r²SCAN+U gives FeSrF$_5$ (P2$_1$/c) a V/N of 15.7 A^3/atom. mBEEF gives ZrZnAg (I4mm) a V/N of 17.9 A^3/atom. DFT (r2SCAN) gives Ba3LaTa2O9 (P-3m1) a V/N of 15.5 A^3/atom. r²SCAN+rVV10 gives Au$_4$NaF$_5$ (I4/m) a V/N of 14.1 A^3/atom. rMS-RPBEl predicts that GaCdPSe (R3m) has a V/N of 24.6 A^3/atom. DFT (r2SCAN) predicts that Hf2PdSb (P21/m) has a V/N of 20.7 A^3/atom. DFT (r2SCAN) gives Ir$_2$RhCa$_2$ (Immm) a V/N of 20.6 A^3/atom. SevenNet-l3i5 (machine-learned potential) predicts that ordered La$_2$PtPdAs$_{1.5}$P$_{0.5}$ (Cm) (Cm order) has a V/N of 22.4 A^3/atom. SevenNet-0 (machine-learned potential) predicts that RuHf$_2$Si$_2$ (Immm) has a V/N of 16.5 A^3/atom. DFT-PBEsol gives zinc-blende ZnS (F-43m) (+1% biaxial strain in the (111) plane) a V/N of 19.4 A^3/atom. Experimentally, unstrained ZnS (F-43m) has a volume of 20.51 Å³/atom (diffraction). DFT (r2SCAN) predicts that ordered Ba$_{0.375}$Sr$_{0.25}$Ca$_{0.375}$ (Pmmn) has a V/N of 54.4 A^3/atom. r²SCAN+D3(BJ) gives ordered Ge$_{0.5}$Sn$_{0.5}$Pb$_2$C$_2$ (I$\bar{4}$) a V/N of 20.2 A^3/atom. DFT (r2SCAN) predicts that NiAgF$_3$ (Pnma) has a V/N of 12.0 A^3/atom. DFT (r2SCAN) predicts that BiGaPd$_4$ (Pmna) has a V/N of 17.3 A^3/atom. DFT-PBEsol gives CuAu-I ordered In$_{0.5}$Ga$_{0.5}$As (+2% uniaxial strain along [001]) a V/N of 25.6 A^3/atom. DFT (r2SCAN) predicts that MoBi$_2$O$_6$ (Pbca) has a V/N of 13.3 A^3/atom. As measured, it has a volume of 13.62 Å³/atom (diffraction). DFT (r2SCAN) gives GaIn$_2$Zr (I4/mmm) a V/N of 20.6 A^3/atom. r²SCAN+rVV10 gives C$_{13}$H$_{14}$N$_2$O$_3$ (P2$_1$) a V/N of 9.4 A^3/atom. DFT (r2SCAN) gives Hf2GeO2 (P21/m) a V/N of 15.1 A^3/atom. DFT (r2SCAN) gives Ag$_3$Gd$_3$SiGe$_2$ (P$\bar{6}$) a V/N of 20.9 A^3/atom. PET-OMat-S (machine-learned potential) predicts that HgCs$_2$Cl (Cmcm) has a V/N of 49.7 A^3/atom. DFT (r2SCAN) predicts that CuPd$_6$Fe$_2$ (Fmmm) has a V/N of 14.1 A^3/atom. DFT (r2SCAN) predicts that In6Ga (C2/m) has a V/N of 25.6 A^3/atom. r²SCAN+rVV10 gives RhRuZrSc (F$\bar{4}$3m) a V/N of 16.8 A^3/atom.